Formula, Symmetry, System, observed, Method, Remark, Result
CsInBr4, Pnma, -, -, r2SCAN+rVV10, -, "highest vibration at Γ, without the longitudinal shift 249 cm⁻¹; strongest Raman line between 120 and 400 cm⁻¹ 200 cm⁻¹; scattering efficiency of the strongest Raman line between 120 and 400 cm⁻¹ 390.2 10⁻⁹ per cm and steradian; scattering efficiency of all the Raman lines between 120 and 400 cm⁻¹, longitudinal ones aside 476.9 10⁻⁹ per cm and steradian; share of the strongest Raman line between 120 and 400 cm⁻¹ in the spectrum's area 34 %"
Ba2AuCl2F3, Cmme, -, -, r2SCAN, -, density 5.33 g/cm³; energy above competing phases 31 meV/atom; cohesive energy 4.57 eV/atom
Pt2Al3, P-3m1, -, -, LDA, -, density of states within about 0.2 eV of the Fermi level 0.170 states/eV per atom
ordered Nb0.5Ta0.5Mo, Fm-3m, -, -, r2SCAN, -, lowest optical phonon at the zone centre (negative if imaginary) 187.2 cm⁻¹; electron-phonon coupling constant λ 0.273; electrons' mean free path at 300 K 15.69 nm
Y2CrO6, Ccce, -, -, r2SCAN, -, computed band gap 1.65 eV
RbSbTe2, P63/mmc, -, -, r2SCAN+rVV10, -, energy given off on taking up O2 4.61 eV per molecule; mass that the first step takes up as O2 2.5 %
In2AlAs2Sb, Imm2, "Ge substituting for In (next to 4 As), 1 in 10", -, PBEsol, -, computed gap between filled and empty levels 0.000 eV
CaFeF5, C2/c, compare: mixture, -, PBEsol against the same mixture, -, energy in PBEsol above the mixture of its competing phases 20 meV per atom
LiCoScF6, P312, -, -, r2SCAN+U, -, density 3.70 g/cm³; energy above competing phases 5 meV/atom
ordered TaAs0.5P0.5, P-6m2, "(11-20) slab, 10.0 Å slab", -, r2SCAN, -, density of states within about 0.2 eV of the Fermi level 0.317 states/eV per atom
ScCuZnP2, P3m1, -, -, r2SCAN, -, density 4.82 g/cm³; energy above competing phases -22 meV/atom; cohesive energy 4.06 eV/atom
zinc-blende ZnSe, F-43m, at 2 GPa, "ZnSe (cubic, F-43m) at ambient pressure: band gap = 2.6 eV", HSE06@PBE, -, computed smallest direct gap 2.534 eV
VZr2CN2, P3m1, -, -, PBE, -, volume 11.2 Å³ per atom
SrSnS3, Pnma, -, -, HSE06, -, computed band gap 1.61 eV
MnPO4, C2/c, -, "MnPO4 (purpurite, Pnma): density = 3.4 g/cm³", r2SCAN, -, density 3.78 g/cm³; energy above competing phases -46 meV/atom; cohesive energy 5.29 eV/atom
Tl2Po2O5, I-4m2, -, -, "r2SCAN, of the electrons alone, at long wavelengths", -, birefringence 0.180; refractive index 2.570
Bi2Te3, R-3m, "sheet, 2 layers", -, LDA, -, cleavage energy 0.30 J/m²
BaLaAlTiO6, F-43m, -, -, r2SCAN, -, density 6.28 g/cm³; energy above competing phases 54 meV/atom; cohesive energy 6.59 eV/atom
GaAl2N3, I-4m2, -, -, GLLB-SC, doubtful, hole mass (harmonic mean over directions) 0.635 m_e
ordered InSe0.5S0.5, R3m, "two-dimensional structure, 4 monolayers", -, PBE+D3(BJ), -, cleavage energy 0.31 J/m²
ZnBeGa2Te5, P1, without spin polarization, -, r2SCAN, -, volume 29.0 Å³ per atom
orthorhombic PbBr2, -, -, "optical gap = 3.97 eV (8 K, polarized reflectance)", HSE06, -, computed least direct gap 3.72 eV
hexagonal elpasolite Cs2NaAlF6, -, -, -, r2SCAN+rVV10, -, "lowest optical vibration at Γ 61 cm⁻¹; highest vibration at Γ, with the longitudinal shift 641 cm⁻¹"
SiMoN2, P3m1, "neutral vacancy on the molybdenum sublattice, supercell size: 36 atoms, reference: pure elements", -, PBE, -, defect formation energy 3.68 eV